DFT results

Compound, Symmetry, System, Theory, Remark, Calculated VBM–CBM gap [eV], measured
Rb2AgVS4, Fddd, -, GW (G0W0 from r²SCAN), -, 2.80, -
Y2At3, C2/m, -, r²SCAN+rVV10, -, 0.60, -
FeSbTe, P2_1/c, -, hybrid DFT (HSE06), -, 0.00, -
C20H34N6NiO4, P-1, -, hybrid DFT (HSE06), -, 2.96, -
wurtzite-stannite Cu2CdSiS4, -, using the r²SCAN-relaxed structure, an optimally tuned hybrid with spin-orbit coupling, -, 2.61, "band gap 2.45 eV (wurtz-stannite, 300 K, indirect)"
ordered InP0.75As0.25, P-43m, -, r²SCANh, -, 1.25, -
titanium(IV) telluride (TiTe2), Cm, -, HISS, doubtful, 0.25, "TiTe2 (P-3m1): band gap 0 eV (metallic, no gap)"
Nd9Th, P4/m, -, r²SCAN+rVV10, 4f levels left out, 0.00, -
CsAlP2Se3S4, C2, -, hybrid DFT (HSE06), -, 3.11, -
Cs2LiRhBr6, P-3m1, -, hybrid DFT (HSE06), -, 2.90, -
HgZn4S2Se3, R3m, -, DFT-LDA, -, 0.56, -
Sr3O(OH)4, P-3m1, -, r²SCAN+rVV10, -, 3.91, -
Ti4Ag3Au5, I4mm, "I4mm configuration, 40% heteroatomic pairs", vdW-DF3-opt2, -, 0.00, -
FeRhPdCu, F-43m, -, hybrid DFT (HSE06), -, 0.00, -
vanadium(IV) telluride (VTe2), P-3m1, -, hybrid DFT (HSE06), -, 0.00, -
Dy4GaSbS9, Aea2, -, vdW-DF3-opt2, 4f levels left out, 2.11, band gap 2.58 eV (orthorhombic)
CsSnI2Br, Pmmm, input structure in space group P21/m, r²SCAN+rVV10, -, 1.80, CsSnI2Br (phase not stated): optical gap 1.37 eV (Tauc plot)
CsMg4P3, P4/mmm, -, rSCAN, -, 1.74, -
Ba2PdAu4Sn3, P-4m2, -, DFT (r2SCAN), -, 0.00, -
Sb2Si3S9, P6_3/m, -1% biaxial strain parallel to (0001), HSE06+D3(BJ), -, 2.85, -
RbMnThSe3, Cmcm, -, r²SCAN+rVV10, -, 0.00, -
C14H12N4O4, P-1, -, r²SCAN+rVV10, -, 1.81, -
carbon bisulfide (CS2), Pnma, -, r²SCAN+rVV10, -, 3.45, -
C7H9N3O2, P-1, -, r²SCAN+rVV10, -, 2.82, -